## MnCu4Sn (F-43m)
r²SCAN results
max. atomic moment: 4.25 μ_B
net magnetization: 0.00 T
magnitude of the spin polarisation P at the Fermi energy: 0.00 %
FM stabilisation energy against the most favourable competing order: -54 meV per magnetic atom
experiment: ordered moment 4.7 μB (for Mn, at 22 K, by neutron diffraction)

## Ni3Cd (I4/mmm), ferromagnetic order
r²SCAN results
net spin moment: 0.32 μ_B/atom

## Cd4MgSTe4 (R3m)
HISS results
volume per atom: 32.4 Å^3/atom

## LiTlOs2O8 (C2/m), Os-189 Mossbauer data
r²SCAN results
Os IS (vs. 189Ir source): -2.67 mm/s

## CrAl5 (P6_322)
TPSS results
near-Fermi-level density of states (DOS, window half-width ≈ 0.4 eV): 0.302 states/eV per atom

## Rb3VO(CO3)(O2)2 (Cm)
r²SCAN results
optical dielectric constant: 2.55
ionic dielectric constant ε_ion: 3.93
optical refractive index: 1.60
birefringence magnitude: 0.022
below-gap reflectance: 0.053
electronic polarizability: 17.5 Å³ per formula unit

## NbOClBr2 (C2), ε_[100] = -1.6%, uniaxial
r2SCAN+D3(BJ) results
longest Nb–neighbour distance in the first coordination sphere: 1.778 Å
mean transverse strain ε_trans: 0.144 %

## SrAlON (Pca2_1)
r2SCAN + SOC results
valence-band spin splitting Δ_v: 7 meV
conduction-band spin splitting: 0.00 meV

## CuTiNS (R-3m)
mBEEF results
calculated energy gap: 0.00 eV

## Zr4AuN2 (Cmcm)
r²SCAN results
remark: metallic, and in good metals electrons carry most of the heat
B/G: 1.97
longitudinal speed of sound: 5.98 km s⁻¹
sound velocity v_T (shear mode): 3.29 km s⁻¹
mean sound speed: 3.67 km s⁻¹
Debye temperature (Θ_D): 433 K
κ_ph,min: 1.1 W/mK

## Na2Er2B2TeO10 (P2_1/c)
r²SCAN results
strongest IR peak position: 1380 1/cm
integrated intensity of the strongest infrared absorption band: 2883 km/mol
total IR intensity: 12519 km/mol
highest infrared-active longitudinal optical mode frequency: 1468 1/cm

## Sr5Ru2N7 (P-1)
r2SCAN shifted to the HSE06 gap results
calculated absorption onset relative to the band gap: 0.07 eV
E_onset (direct absorption, α = 10/μm): 1.60 eV
direct absorption coefficient at 589 nm: 21 per μm
maximum theoretical PV efficiency for a 0.5-micrometer-thick absorber (direct absorption only): 30.8 %

## ZrTiC2 (Pmmn)
GGA-PBEsol results
lowest optical phonon frequency at Γ (imaginary shown as negative): 202.9 1/cm
dimensionless electron–phonon coupling λ_el-ph: 0.203
mean free path l_e of conduction electrons at room temperature: 17.47 nm

## Ba2CaP2 (Cmcm)
G0W0 with the Wannier-Mott model (from r2SCAN) results
remark: with the binding by the Wannier-Mott model
calculated optical band gap (G0W0-BSE): 1.59 eV
G0W0-BSE energy of the first direct exciton: 1.59 eV

## BaAgSbSe3 (P2_1/m)
GGA-PBEsol results
Debye temperature from elastic wave velocities: 203.1 K

## 1T-PtS2, Li in an interstitial position (Li_i), optimal growth conditions for forming the defect
r2SCAN+rVV10 with HSE06 band edges results
E_form at the VBM (q = +1): -0.06 eV
E_form at the VBM (q = 0): 1.14 eV

## SrNiCuSi2 (I-4m2)
r²SCAN results
shear modulus G: 55.5 GPa
E: 139 GPa
Poisson's coefficient ν: 0.25
ρ_calc: 5.26 g/cc
bulk modulus (K): 92.6 GPa
Ranganathan–Ostoja-Starzewski anisotropy index: 0.35

## Th2S3-type Ti2O3
r2SCAN+U results
ΔE to next VB (same spin): 0.00 eV

## Ta2WGe6 (C222)
HSE results
formation enthalpy: -0.14 eV per atom

## BaCaAgAuBi2 (C2/m)
HSE12s results
remark: doubtful: it includes the strain energy of another functional's geometry
energy of mixing ΔE_mix (reference states: BaCaAu2Bi2 and BaCaAg2Bi2, both in space group P-3m1): 5.887 meV per atom

## amorphous LaAlO3, B on Al's site, mean over sites
HSE results
remark: this method failed its lab check; a learned potential made the glass
(0/+) defect level above the top of the valence band: 0.68 eV
(0/+) defect level below the bottom of the conduction band: 4.58 eV

## Sc4FeCo3 (I4/mmm), (100)-oriented surface, 10.8 Å slab
HSE results
near-Fermi-level density of states (DOS, window half-width ≈ 0.2 eV): 0.320 states/eV per atom
spin polarisation near the Fermi level: 28.85 %
largest local magnetic moment (spin contribution): 2.865 μ_B

## Ge2SnPbC2 (Pmm2), 2/2 superlattice
HSE results
remark: doubtful: the cells may differ in a second way, such as a distortion that only some of them made, so their differences needn't come from the stated change
near-Fermi-level density of states (DOS, window half-width ≈ 0.4 eV): 0.232 states/eV per atom

## Al2SiO5 (Pnnm), O vacancy, site 4g at 0.08 0.14 0, in the growth that favours it most
r2SCAN with HSE06 band edges results
remark: further charges may be stable
E_form at the VBM (q = +2): -5.20 eV
E_form at the VBM (q = +1): -1.71 eV
E_form at the VBM (q = 0): 1.58 eV